Calculated properties

| crystal | symmetry | system | functional | remark | result | expt. |
|---|---|---|---|---|---|---|
| MnFe3B8 | Pm | - | DFT (r2SCAN) | the magnetic order is undecided | net moment 0.08 μB per atom | - |
| Cu4FeGe2S7(201) | C2 | - | DFT (r2SCAN) | may be polar | surface energy 0.56 J/m² | - |
| Mg2PdPt | Cmmm | - | DFT (r2SCAN) | - | electrons per atom (filled shells, Pd 4d) 9.6; band centre from the Fermi level (filled shells, Pd 4d) -3.23 eV; electrons per atom (filled shells, Pt 5d) 9.4; band centre from the Fermi level (filled shells, Pt 5d) -3.42 eV | - |
| Zr5MnFe4 | P4/mmm | - | DFT (r2SCAN) | - | volume 16.8 Å³ per atom | - |
| ZnRhF7 | Imma | - | r2SCAN shifted to the HSE06 gap | - | theoretical onset above band gap 0.11 eV; onset of direct absorption at 10 per μm 2.45 eV; direct absorption at 589 nm 0.00 per μm; efficiency of an ideal solar cell 0.5 μm thick by direct absorption 16.4 % | - |
| Au2HfAl(110) | Fm-3m | Au2HfAl termination above Au2HfAl | DFT (r2SCAN) | - | surface energy 1.40 J/m² | - |
| VMoB3 | Cmcm | - | DFT (r2SCAN) | - | absorption of a small sphere in water (400 to 700 nm) 16 μm²/μm³; absorption of a small sphere in water (700 to 1350 nm) 3.9 μm²/μm³ | - |
| In3SnBi4 | C2/m | - | r2SCAN+rVV10 | - | states at the Fermi level per eV per atom of its element (In 5s) 0.12; states at the Fermi level per eV per atom of its element (In 5p) 0.24; states at the Fermi level per eV per atom of its element (Sn 5s) 0.089; states at the Fermi level per eV per atom of its element (Sn 5p) 0.34; states at the Fermi level per eV per atom of its element (Bi 6s) 0.031; states at the Fermi level per eV per atom of its element (Bi 6p) 0.50 | - |
| C17H8Br2F4O2 | P-1 | - | r2SCAN+rVV10 | - | mean Bader charge (C) 0.25 e; mean Bader charge (H) 0.08 e; mean Bader charge (O) -1.16 e; mean Bader charge (Br) 0.07 e; mean Bader charge (F) -0.67 e | - |
| Sr4MnAs4 | P42/nmc | - | r2SCAN+rVV10 | - | mean Bader basin volume (Sr) 20.7 Å³; mean Bader basin volume (Mn) 13.2 Å³; mean Bader basin volume (As) 41.1 Å³ | - |
| cubic niobium carbide | - | - | SG4 | - | density of states within about 0.4 eV of the Fermi level 0.357 states/eV per atom | - |
| Ba2SnOF6 | Cc | - | DFT (r2SCAN) | - | shear modulus 27.3 GPa; Young's modulus 71.3 GPa; Poisson ratio 0.30; density 5.43 g/cm³; hydrostatic bulk modulus 59.0 GPa; universal anisotropy index 0.96 | - |
| FeCrTeO6 | P42nm | - | r2SCAN+U | - | magnetisation 0.24 T | - |
| Ba3InGaSi2 | Imm2 | - | DFT (r2SCAN) | - | colour CIELAB (L*) 70; colour CIELAB (a*) 1; colour CIELAB (b*) -3; colour CIELAB (C*) 3 | - |
| Ca2GaVO6 | P21/c | - | r2SCAN shifted to the HSE06 gap | - | refractive index at long wavelengths 2.33; electronic permittivity 5.45; refractive index at 589 nm 2.49; birefringence at long wavelengths 0.014; birefringence at 589 nm 0.021; Abbe number 9.9 | - |
| LaScO3–KSb0.25Ta0.75O3 heterointerface (substrate: SrHfO3(001)) | - | - | a dielectric-dependent hybrid with spin–orbit coupling | this method failed a lab check: barrier for electrons | electron barrier from the first layer into the second -2.406 eV | - |
| Ga4AlBAs6 | P3m1 | under biaxial strain of -2% in the (11-20) plane | r2SCAN0 | - | theoretical band gap 1.45 eV | - |
| perovskite strontium hafnium sulfide | - | neutral sulfur-site vacancy, 8d site (0.2, 0.55, 0.69), S-rich conditions | DFT (r2SCAN) | - | unrelaxed formation energy 4.86 eV; change of net moment 0.0 μB | - |
| ZnGa2Te3S | P1 | - | r2SCAN and r2SCAN+rVV10 | - | largest Pockels coefficient 6.35 pm/V; largest n3r 155 pm/V; largest n3r over the permittivity along the field 13.8 pm/V | - |
| ordered AlSb0.5As0.5 | P-4m2 | antimony-on-aluminum antisite defect | hybrid DFT (HSE06) | - | transition level above valence band (+2/+1) 0.61 eV; transition level below conduction band (+2/+1) 0.77 eV; transition level above valence band (+1/0) 1.02 eV; transition level below conduction band (+1/0) 0.36 eV | - |
| wurtzite gallium antimonide | P63mc | - | r2SCAN+rVV10 shifted to the HSE06 gap | - | refractive index at 589 nm (across c) 4.59; refractive index at 589 nm (along c) 4.38 | GaSb (F-43m): refractive index = 3.824 (at 6000 nm), refractive index = 3.843 (at 10000 nm, 300 K, reflectance and transmission) |
| I41/a CaZnF4(001) on I-42m Zr3GeO8(001) | - | - | r2SCAN+rVV10 with HSE06 band edges | - | valence offset (film less substrate) -1.69 eV; conduction offset (film less substrate) 0.42 eV | - |
| CeAgBiS4 | Imma | - | r2SCAN+rVV10 | - | elastic constant (C11) 76.8 GPa; elastic constant (C12) 41.5 GPa; elastic constant (C13) 53.5 GPa; elastic constant (C22) 90.8 GPa; elastic constant (C23) 51.7 GPa; elastic constant (C33) 77.6 GPa | - |
| C11H12N4O | C2/c | - | r2SCAN+rVV10 shifted to the HSE06 gap | - | onset of direct absorption at 1 per μm 4.08 eV; theoretical onset above band gap 0.01 eV; onset of direct absorption at 10 per μm 4.19 eV; direct absorption at 589 nm 0.00 per μm; efficiency of an ideal solar cell 0.5 μm thick by direct absorption 0.0 % | - |
| Al4CO4(010) (Cmc21) with a BaSiO3(001) (P212121) overlayer | - | - | r2SCAN+rVV10 with HSE06 band edges | - | valence offset (film less substrate) -0.857 eV; conduction offset (film less substrate) 0.394 eV | - |
| Ti2Co7 | Fmmm | - | DFT (r2SCAN) | - | log moment slope with log volume 0.98; hydrostatic bulk modulus 179 GPa | - |
| BiMg2Te2 | P-3m1 | - | r2SCAN+rVV10 | - | volume 33.8 Å³ per atom | - |
| KNaNpO3 | Pmma | - | DFT (r2SCAN) | - | volume 18.9 Å³ per atom | - |
| glassy O60Ga40 | - | substitutional phosphorus impurity at the gallium site, site-averaged | hybrid DFT (HSE06) | this method missed its lab check; a learned potential made the glass; only 2 of 6 sites gave a value | vertical level above valence band (charge +1 to +2) 0.57 eV; vertical level below conduction band (charge +1 to +2) 3.21 eV | - |
| GaAl5As6 | P2 | neutral As vacancy (next to 3 Al and 1 Ga), 24-atom cell | DFT (r2SCAN) | - | mean outward shift of the defect site's first shell of neighbours -0.157 Å; largest shift of a host atom 0.534 Å | - |
| anti-CdI2-type dititanium oxide(01-11) | - | - | DFT (r2SCAN) | - | surface energy 1.82 J/m² | - |
| SiC(110) (F-43m)/Te2SO7(010) (Pmn21) interface | - | - | r2SCAN+rVV10 | - | work of separation 0.37 J/m²; shortest distance across 1.73 Å; interface dipole -0.02 eV | - |